Reported measurements

Measurements on NiS (β, B8, P63/mmc, 4 atoms per cell) yield a unit cell volume of 53.69 Å³.

By experiment, one obtains for NaFe2Si6O15 (Cmce, 192 atoms per cell, diffraction) a unit cell volume of 2500 Å³.

Measurements on Zn4B6O13 (I-43m, Z = 2, diffraction) yield a unit cell volume of 418.5 Å³.

By experiment, one obtains for Be2Mn (MgZn2 type (C14), P63/mmc, Z = 4) a unit cell volume of 107.8 Å³.

Measurements on Si3N4 (β, P63/m, Z = 2, powder, X-ray and electron diffraction) yield a unit cell volume of 145.7 Å³.

Measurements on KAlP4O12 (C2/m, 72 atoms per cell, 296 K, diffraction) yield a unit cell volume of 1011 Å³.

Measurements on Cs2AgYCl6 (cubic elpasolite (K2NaAlF6 type), Fm-3m, 40 atoms per cell) yield a unit cell volume of 1224 Å³.

Measurements on KTmSe2 (R-3m, hexagonal axes, 12 atoms per cell, 295 K, powder XRD) yield a unit cell volume of 336.9 Å³.

Measurements on UCo3 (PuNi3 type, R-3m, hexagonal axes, 36 atoms per cell, X-ray diffraction) yield a unit cell volume of 495.2 Å³.

By experiment, one obtains for PtFe3N (perovskite-like, M on 1a corner site, Pm-3m, 5 atoms per cell) a unit cell volume of 57.38 Å³.

Measurements on BaHI3O9 (P21/c, 56 atoms per cell, 296 K, diffraction) yield a unit cell volume of 856.9 Å³.

By experiment, one obtains for NiO (rock salt, Fm-3m, 8 atoms per cell, 299 K, X-ray diffraction) a unit cell volume of 72.88 Å³.